Computed values

Formula, Space group, Theory, Result, experiment
orthorhombic CaTiO3, -, "r2SCAN+U, harmonic", "ratio of upper to lower edge of the lowest phonon band gap (r2SCAN+U, 1 if no gap) 1.3; r2SCAN+U ZPE 64.7 meV per atom; S_vib (298 K, r2SCAN+U) 93.0 J/(mol K)", "standard entropy 22.4 cal/(mol K) (perovskite, 298.15 K)"
NiF3, R-3, "harmonic phonons (r2SCAN+U, with PBE+U's Born charges)", "ratio of upper to lower edge of the lowest phonon band gap (r2SCAN+U, 1 if no gap) 1.22; r2SCAN+U ZPE 62.5 meV per atom; S_vib (298 K, r2SCAN+U) 78.0 J/(mol K); harmonic isochoric heat capacity at 298 K from r2SCAN with a Hubbard U correction 78.8 J/(mol K)", -
LiMnO2, Pmmn, "harmonic phonons (r2SCAN+U, with PBE+U's Born charges)", "ratio of upper to lower edge of the lowest phonon band gap (r2SCAN+U, 1 if no gap) 1; r2SCAN+U ZPE 67.6 meV per atom; S_vib (298 K, r2SCAN+U) 68.8 J/(mol K); harmonic isochoric heat capacity at 298 K from r2SCAN with a Hubbard U correction 76.4 J/(mol K)", -
cubic perovskite KNiF3, -, "harmonic phonons (r2SCAN+U, with PBE+U's Born charges)", "ratio of upper to lower edge of the lowest phonon band gap (r2SCAN+U, 1 if no gap) 1.09; r2SCAN+U ZPE 43.9 meV per atom; S_vib (298 K, r2SCAN+U) 133.0 J/(mol K); harmonic isochoric heat capacity at 298 K from r2SCAN with a Hubbard U correction 110.0 J/(mol K)", "heat capacity 114.2 J/(mol K) (cubic perovskite, 298 K)"
rutile FeF2, P42/mnm, "harmonic phonons (r2SCAN+U, with PBEsol+U's Born charges)", "ratio of upper to lower edge of the lowest phonon band gap (r2SCAN+U, 1 if no gap) 1; r2SCAN+U ZPE 48.0 meV per atom; S_vib (298 K, r2SCAN+U) 73.8 J/(mol K); harmonic isochoric heat capacity at 298 K from r2SCAN with a Hubbard U correction 64.5 J/(mol K)", "standard entropy 87 J/(mol K) (298.15 K, evaluated compilation), heat capacity 68.12 J/(mol K) (rutile type, 298 K)"
Na1.5Li1.5CrF6 garnet, -, "harmonic phonons (r2SCAN+U, with PBEsol+U's Born charges)", "ratio of upper to lower edge of the lowest phonon band gap (r2SCAN+U, 1 if no gap) 1.11; r2SCAN+U ZPE 57.2 meV per atom; S_vib (298 K, r2SCAN+U) 219 J/(mol K); harmonic isochoric heat capacity at 298 K from r2SCAN with a Hubbard U correction 203 J/(mol K)", -